hexagonal N [P63/mmc], under 1 GPa by r2SCAN+D3(BJ) → lowest ω_opt(Γ) (< 0 if imaginary) -62.02 cm⁻¹
orthorhombic CrPSe3 [Pnma] by r2SCAN+rVV10 → me* 0.41 m0
orthorhombic Ba3ScCO3F7 [Cmcm] by r2SCAN+rVV10, harmonic → lowest zone-centre optical mode frequency calculated with r2SCAN (negative if imaginary) 4 cm⁻¹, highest q = 0 phonon frequency from the analytic part of the r2SCAN dynamical matrix 1572 cm⁻¹, lowest r2SCAN phonon frequency at zone-boundary points q = G/2 (negative if imaginary) -16 cm⁻¹, upper limit of the r2SCAN phonon spectrum 1605 cm⁻¹
orthorhombic Ni2Fe [Immm] by r2SCAN → net magnetization 1.40 μB/atom; vs measured: Ni2Fe (alloy, Fm-3m): saturation moment per atom = 1.444 μB (2 K, SQUID)
tetragonal ZnNi12Hf3 [P4/mmm] by r2SCAN → ΔEf -0.39 eV atom⁻¹
orthorhombic PtNbGe (210) [Pnma], top layer Ge, then Nb by r2SCAN → workfunction 4.68 eV
K4Np3MoO12 [Im-3m] by r2SCAN → DOS effective mass md* of the conduction band 1.4 m0, effective conduction band density of states (300 K) 4.1e+19 per cm³, gap to the next-higher conduction band in the same spin channel 0.08 eV, ΔE from CBM to opposite-spin CBM 0.07 eV, hole effective mass mh* 10 m0, DOS effective mass m*_DOS (holes) 7.3 m0
monoclinic Bi2Sr4O9 [P21/c], V_O defect, position 4e, fractional coordinates 0.09, 0.21, 0.55, with the crystal's decomposition phases as atomic reservoirs by r2SCAN with HSE06 band edges → formation energy at the VBM for charge state +2 -2.52 eV
rhombohedral TaInF6 [R-3] by PBEsol → ΔEf -2.89 eV atom⁻¹
Hf4Al2Si3Ge [Cm] by r2SCAN → atomic volume 16.8 Å^3/atom
rhombohedral Mn3Mg8O11 [R-3m] by r2SCAN+U and HSE06 → highest LO frequency of the IR-active modes 697 cm⁻¹
orthorhombic Mn2FeSi2 [Immm] by r2SCAN → net magnetization 1.55 μB/atom
orthorhombic ZrYbRbF7 [Cmcm] by r2SCAN → hull distance 1 meV atom⁻¹, cohesive energy of the solid 5.36 eV atom⁻¹, mass per unit volume 4.81 g/cc, ΔEf with SOC -3.897 eV atom⁻¹
Mg4Ag3In [P4/mmm] by r2SCAN → reflectivity (450 nm) 83 %, reflectivity (550 nm) 82 %, reflectivity (633 nm) 82 %, reflectivity (650 nm) 82 %
monoclinic C11H17N3O3 [Pc] by r2SCAN+rVV10 → hull distance 124 meV atom⁻¹, cohesive energy of the solid 4.65 eV atom⁻¹, mass per unit volume 1.47 g/cc
hexagonal Tl3Er5 [P63/mcm] by r2SCAN → 5d-projected local density of states at the Fermi level per eV per erbium atom 1.05, 6s-projected local density of states at the Fermi level per eV per thallium atom 0.018, 6p-projected local density of states at the Fermi level per eV per thallium atom 0.79
hexagonal Cd3CeP3 [P63/mmc] by r2SCAN → occupied P 3p band centre relative to the VBM -2.69 eV
hexagonal Nb4CrS8 [P63/mmc] by r2SCAN (remark: metallic, and in good metals electrons carry most of the heat) → bulk-to-shear modulus ratio 1.26, P-wave velocity VP 5.96 km/s, S-wave velocity VS 3.70 km/s, mean acoustic wave velocity 4.08 km/s, Debye temperature θD 464 K, glass limit of κ_lat 1.1 W/(m·K)
tetragonal Sr4C3 [P4/mmm] by r2SCAN (remark: the magnetic order is undecided) → net magnetization 0.20 μB/atom
monoclinic AuPd8Ti2 [C2/m] by r2SCAN → per-atom electron population of the occupied Ti(3d) states 2.6, occupied Ti 3d band centre relative to EF -2.77 eV, per-atom electron population of the occupied Pd(4d) states 9.3, occupied Pd 4d band centre relative to EF -3.10 eV, per-atom electron population of the occupied Au(5d) states 9.7, occupied Au 5d band centre relative to EF -4.28 eV
SiSSe [P21/c] by BEEF-vdW → atomic volume 28.1 Å^3/atom
hexagonal GaNb2Ti2C3 [P63/mmc] by PBEsol → ΔEf -0.77 eV atom⁻¹
rhombohedral CaSrNCl (11-20) [R3m], film 11.2 angstroms in thickness by LDA → valence band maximum below the vacuum level 3.13 eV
monoclinic TaK2H7 [C2/c] by r2SCAN → energy separation between the two highest valence bands 0.04 eV
MgCdCu3Sn [P63mc] by PBEsol → atomic volume 15.9 Å^3/atom
hexagonal ordered TiSb0.5P0.5 [P63/mmc] by r2SCAN → Tc using a Morel–Anderson pseudopotential μ* of 0.10 0.00 K, Tc using a Morel–Anderson pseudopotential μ* of 0.16 0.00 K
monoclinic Bi4PbS7 [Cm] by r2SCAN+rVV10 → hull distance 8 meV atom⁻¹, cohesive energy of the solid 3.39 eV atom⁻¹, mass per unit volume 6.78 g/cc, ΔEf with SOC -0.353 eV atom⁻¹; vs measured: Bi4PbS7 (cannizzarite (bonchevite)): density = 6.8 g/cm³ (micromethod)
cubic RhVGe [F-43m] by LAK → me* 0.43 m0
PtSe2 monolayer supported on Nb2CS2 by r2SCAN+rVV10 → ideal work of separation (unrelaxed) 0.306 J m⁻², interlayer distance 3.26 Å, contact work function 5.75 eV, vacuum level shift on adding the 2D layer -0.285 eV
monoclinic FeBaF5 [P21/c] by r2SCAN+U → hull distance 0.0 meV atom⁻¹, mass per unit volume 4.46 g/cc; vs measured: FeBaF5 (phase not stated): density = 4.52 g/cm³ (tetragonal, calculated from X-ray cell, X-ray density)
ScCuAl [Imma] by r2SCAN → ΔEf -0.46 eV atom⁻¹
trigonal NpMgNaCl6 [P-31c] by r2SCAN+U → net magnetization 0.44 μB/atom